Computed values

TiEu₂O₅ in P2₁/m
functional: the Hubbard-I limit (on PBEsol, with multiplets scaled to measurement)
valence-band-to-4f charge-transfer energy: 3.36 eV
mean lanthanide oxidation state in the Hubbard-I limit: 3